Simulation summary

| Crystal | Symmetry | System | Theory | Magnetic moment [μB/atom] | experiment |
|---|---|---|---|---|---|
| GaLiSi₂As₄ | I4̄2m, #121 | - | hybrid DFT (HSE06) | 0.0 | - |
| FeLaSiN | P4/nmm, #129 | - | DFT (r2SCAN) | 0.5 | - |
| intermetallic MnCo₃ | Pmmn, #59 | - | DFT (r2SCAN) | 2.2 | Co0.75Mn0.25 (alloy, Fm-3m): saturation moment per atom = 0.5 μB (magnetisation) |
| beta-V₂O₅ | - | - | r2SCAN+rVV10 | 0.0 | - |
| intermetallic Rh₅BeAl₄ | P4/mmm, #123 | - | DFT (r2SCAN) | 0.0 | - |
| gadolinium bismuth oxide GdBiO₄ | P2₁/c, #14 | - | DFT (r2SCAN) | 0.0 | - |
| vanadium palladium arsenide VPd₅As | P4/mmm, #123 | - | DFT (r2SCAN) | 0.3 | - |
| vanadium oxide V₄O₇ | P1̄, #2 | - | rVV10 | 0.5 | - |
| intermetallic CrFe₂Ni₆ | Fmmm, #69 | - | DFT (r2SCAN) | 0.7 | - |
| intermetallic PaMn₂ | I4/mmm, #139 | - | DFT (r2SCAN) | 0.0 | - |
| LaMg3Rh | P21/m | - | DFT (r2SCAN) | 0.0 | - |
| CoGa2O4 | Fd-3m | - | r2SCAN+U+rVV10 | 0.0 | - |
| zinc nickel tungsten oxide ZnNiWO₆ | P4₂nm, #102 | - | r2SCAN+U | 0.0 | - |
| zirconium nickel silicide Zr₄NiSi | P4/mcc, #124 | - | DFT (r2SCAN) | 0.0 | - |
| Sc₂HTe | P4/nmm, #129 | - | r2SCAN+rVV10 | 0.0 | - |
| silver zinc indium selenide AgZn₂InSe₄ | P3̄m1, #164 | - | r2SCAN+rVV10 | 0.0 | - |
| Ca₄As₂O₉ | P3̄c1, #165 | - | DFT (r2SCAN) | 0.0 | - |
| CuAu-ordered InCuS₂ | P4̄m2, #115 | - | DFT (r2SCAN) | 0.0 | - |
| GdAsO | Imm2 | - | DFT (r2SCAN) | 0.0 | - |
| silver cobalt fluoride Ag₂Co₂F₇ | I4₁/amd, #141 | - | r2SCAN+U | 0.0 | - |
| Fe5Al6 | Immm | +0.5% biaxial strain in the (010) plane | DFT (PBEsol) | 0.4 | - |
| CrIr2Ni9 | P4/mmm | on the lattice of CrFe2Ni9 | DFT (PBEsol) | 0.2 | - |
| thallium lead plutonium chloride TlPb₂PuCl₈ | Pmmm, #47 | - | r2SCAN+rVV10 | 0.4 | - |
| calcium scandium tungsten oxide Ca₂ScWO₆ | P2₁/c, #14 | - | r2SCAN+U | 0.1 | - |
| CeOs4P12 | Im-3 | - | rVV10 | 0.0 | - |
| intermetallic Eu₂CdBi₂ | Cmc2₁, #36 | - | LDA+U | 2.8 | - |
| intermetallic FeCo₂Ni | R3m, #160 | (112̄0) facet, 6.2 Å slab | BLYP | 1.7 | - |
| iron palladium antimonide FePdSb₆ | Pn3̄, #201 | - | DFT (r2SCAN) | 0.0 | - |
| Mn2Fe3Co2 | - | (110) film, about 11 Å thick (on the ordered crystal's own axes), with Pd for the outermost Co | WC | 1.8 | - |
| intermetallic TiVCoAl | F4̄3m, #216 | (110) facet, 8.4 Å slab | DFT-LDA | 0.7 | - |
| Pu₂O₂S | P6₃/mmc, #194 | - | DFT (r2SCAN) | 1.0 | - |
| Hf3Zn11 | Immm | - | DFT (r2SCAN) | 0.0 | - |